DFT results

* TiCoNi (#164): r2SCAN density 7.49 g/cm³
* ZrNb2C3 (#164): r2SCAN with the coupling to phonons Sommerfeld coefficient γ in r2SCAN 6.80 mJ/(mol K²)
* Cs3Sb2Br9 (P-3m1), on the r2SCAN+rVV10 structure: HSE06 computed band gap 2.4 eV [experiment: optical gap = 2.3 eV (powder)]
* YRuP (P-62m): r2SCAN width of hyperbolic range 1.12 eV, mean interband ε2 from 800 to 2500 nm 9.7
* BaAg6In12 (#166): r2SCAN resistivity times mean free path along worst axis 22.4 ×10⁻¹⁶ Ω m²
* La4TeSe3Cl4 (#42): rVV10 highest zone-centre vibration of the computed cell 208.3 cm⁻¹
* UNF (#129): r2SCAN electron mass (in the ab plane) 4.8 m_e
* Bi2CdCoO6 (#1): r2SCAN+U shifted to the HSE06 gap computed onset above band gap 0.21 eV, onset of direct absorption at 10 per μm 2.11 eV, direct absorption at 589 nm 9.0 per μm, efficiency of an ideal solar cell 0.5 μm thick by direct absorption 20.1 %
* FrCoO2 (#63): r2SCAN+U mean Bader basin volume (Fr) 41.9 Å³, mean Bader basin volume (Co) 13.3 Å³, mean Bader basin volume (O) 16.6 Å³
* SrAl2O4 (#5): r2SCAN electron density of states mass 0.44 m_e, effective density of conduction states at 300 K 7.3e+18 per cm³, distance to the next conduction band 2.05 eV, hole mass 11 m_e, hole density of states mass 17 m_e, effective density of valence states at 300 K 1.7e+21 per cm³
* InGaMoO6 (#102): r2SCAN distance to the next valence band 0.25 eV
* ZrCu3Zn2 (#194): r2SCAN quadrupole coupling size (Zn) 8.57 MHz, highest NQR line (Zn) 2.57 MHz
* tetragonal PbTiO3, on the r2SCAN structure: LAK computed band gap 2.3 eV
* C22H18O6 (#5): r2SCAN+rVV10 distance to the next valence band 0.22 eV
* CaVO2 (R-3m): r2SCAN+U nearest neighbours (V–O) 2.20 Å, nearest neighbours (Ca–O) 2.33 Å
* FeSe2 (#205), Sb_Se: r2SCAN with HSE06 band edges zero phonon line (hole capture at charge -1) 1.16 eV, relaxation energy (hole capture at charge -1) 0.04 eV, emission peak if radiative (hole capture at charge -1) 1.11 eV, emission width at 300 K (hole capture at charge -1) 0.11 eV
* CsTh2As2P(0001) surface (#164), another cut: r2SCAN+rVV10 (remark: may be polar) surface energy 0.9 J/m2
* ZrPtSn (F-43m): r2SCAN largest longitudinal piezoelectric stress coefficient 0.02 C/m², largest longitudinal piezoelectric strain coefficient 0.1 pC/N, largest longitudinal piezoelectric voltage coefficient 0.8 mV m/N, largest piezoelectric shear coefficient 0.2 pC/N, hydrostatic piezoelectric coefficient 0.0 pC/N, largest coupling of a longitudinal thickness vibration 0.0 %
* Y6ON5 (#12): r2SCAN nearest neighbours (Y–N) 2.40 Å, nearest neighbours (Y–O) 2.47 Å
* Sr3MgNb2O9 (P-3m1): r2SCAN field gradient Vzz (Mg) -0.126 ×10²¹ V/m², field gradient's asymmetry (Mg) 0.00, quadrupole coupling size (Mg) 0.607 MHz, highest NQR line (Mg) 0.182 MHz, field gradient Vzz (Nb) 1.06 ×10²¹ V/m², field gradient's asymmetry (Nb) 0.00
* Ca2ZnAl (#123): r2SCAN resistivity times mean free path along worst axis 24.1 ×10⁻¹⁶ Ω m²
* MnI2·2H2O (#12): r2SCAN+U+rVV10 hole mass (at 18° from c) 0.59 m_e, hole mass (at 18° from the normal to the bc plane) 1.5 m_e
* AgCuAl2O4 (P-6m2): r2SCAN largest Pockels coefficient 0.17 pm/V, largest n3r 2.20 pm/V, largest n3r over the permittivity along the field 0.21 pm/V
* AgScS2 (#164): r2SCAN shifted to the HSE06 gap refractive index at 589 nm (across c) 3.15, refractive index at 589 nm (along c) 3.32
* Ti4CoPd (#123): HSE06 formation energy -0.4 eV/atom
* Mn2Fe5Al (#139): r2SCAN magnetic moment 1.6 μB/atom
* K2PrErS4 (#10): HSE06 (remark: 4f levels left out) computed band gap 3.1 eV
* CrRh5 (Amm2): GAM density of states within about 0.4 eV of the Fermi level 1.294 states/eV per atom
* a-Al29.2Mg9.9B3.9O51.9N5.1: r2SCAN+rVV10 (remark: a learned potential made the glass; this method failed its lab check; its conductivities tend to be low) Allen-Feldman thermal conductivity at 300 K 1.38 W/(m K), thermal diffusivity at 300 K 0.573 mm²/s
* SrNi2F8 (#5): r2SCAN+U site moments (Ni) 0.97 μB
* Ag2IrF8 (#12): r2SCAN+rVV10 bulk modulus 38 GPa
* Sb (Pm-3m), (001) surface: r2SCAN+rVV10 work function 4.3 eV [experiment: Sb (amorphous): work function = 4.55 eV]